Calculated properties

At the DFT (PBEsol) level, cubic SZn (under biaxial strain of -1% in the (001) plane) shows an atomic volume of 19.0 Å^3/atom. In experiments on unstrained SZn (F-43m), the volume is 19.09 Å³/atom (diffraction). At the DFT-LDA level, F4Li3Na [No. 221] shows an atomic volume of 8.8 Å^3/atom. At the DFT (PBEsol) level, gamma-TiAl [P4/mmm] shows an atomic volume of 15.8 Å^3/atom. According to DFT (PBEsol), YNi2B2C [I4/mmm] (-3% biaxial strain in the (001) plane) has an atomic volume of 10.2 Å^3/atom. According to r2SCAN meta-GGA, Ge2SeS3 [Pc] has an atomic volume of 25.3 Å^3/atom. At the PET-OMat-S (machine-learned potential) level, C3Hf2V [No. 139] shows an atomic volume of 11.5 Å^3/atom. According to SCAN, MgO [No. 225] has an atomic volume of 9.3 Å^3/atom. Experiment gives MgO (Fm-3m) a volume of 9.34 Å³/atom (diffraction). At the EAM (force field) level, AgAu3Mg4 [No. 229] shows an atomic volume of 19.2 Å^3/atom. At the r2SCAN meta-GGA level, Co2CrMn3O8 [No. 166] shows an atomic volume of 10.4 Å^3/atom. According to r2SCAN meta-GGA, As2BiTl3 [No. 156] has an atomic volume of 28.9 Å^3/atom. At the PET-OMAD-S (machine-learned potential) level, cubic perovskite CsHgF3 [Pm-3m] shows an atomic volume of 19.1 Å^3/atom. As measured, it has a volume of 19.09 Å³/atom (diffraction). According to r2SCAN+rVV10, GePBr [P3m1] has an atomic volume of 25.3 Å^3/atom.